DFT results

Q: What does PET-OMAD-S (machine-learned potential) give for SbTe5 [P2/m] ((001) in-plane biaxial strain of +1%)?
A: The mean atomic volume is 31.4 Å³ per atom.

Q: What does DFT (PBEsol) give for FrRb2H3 [P-3m1]?
A: The mean atomic volume is 28.0 Å³ per atom.

Task: estimate the r2SCAN meta-GGA result for Al12O17 [R3m].
Answer: mean atomic volume 10.7 Å³ per atom

Task: estimate the r2SCAN meta-GGA result for MgCuAg2 [I4/mmm].
Answer: mean atomic volume 16.0 Å³ per atom

Task: estimate the r2SCAN meta-GGA result for La2Au2Sn [Immm].
Answer: mean atomic volume 26.4 Å³ per atom

Task: estimate the N12 result for Ba2PbV6O18 [C222].
Answer: mean atomic volume 15.3 Å³ per atom

Experiment gives CO2 (Pa-3) at ambient pressure a volume of 14.82 Å³/atom (150 K, diffraction).
Q: What does HSE06+D3 give for CO2 [Pa-3] (at 4 GPa)?
A: The mean atomic volume is 11.9 Å³ per atom.

Task: estimate the GFN1-xTB (tight binding) result for SnSi7C8 [F-43m].
Answer: mean atomic volume 11.5 Å³ per atom

Q: What does r²SCAN+U give for a disordered solid solution of Ir0.75Mo0.25O2 [P42/mnm]?
A: The mean atomic volume is 10.8 Å³ per atom.

Task: estimate the r2SCAN meta-GGA result for Y3PtAl3Ge2 [P-62m].
Answer: mean atomic volume 19.8 Å³ per atom

Experiment gives UN (Fm-3m) a volume of 14.62 Å³/atom (diffraction).
Task: estimate the BLYP result for UN [Fm-3m].
Answer: mean atomic volume 15.2 Å³ per atom

Q: What does r2SCAN meta-GGA give for K2ZnGeO4 [Pca21]?
A: The mean atomic volume is 15.2 Å³ per atom.